Calculated properties

hexagonal Mn3Ge [P63/mmc], +0.8% biaxial strain in the (0001) plane / PBEsol (remark: without LO-TO splitting) / highest zone-center phonon 313 cm⁻¹
Zn₂MgSr [R-3m], with the lattice vectors of SrMgCu₂ / PBEsol (remark: without LO-TO splitting) / highest zone-center phonon 319 cm⁻¹
GdScO3 [Imma] / r2SCAN (remark: has imaginary modes; without LO-TO splitting) / highest zone-center phonon 701 cm⁻¹; vs experiment: GdScO3 (Pnma): highest zone-centre phonon = 669 cm⁻¹ (single crystal, polarized Raman scattering at room temperature)
VO(SeO₃)·H₂O [P-1] / r2SCAN+U+rVV10 (remark: without LO-TO splitting) / highest zone-center phonon 3681 cm⁻¹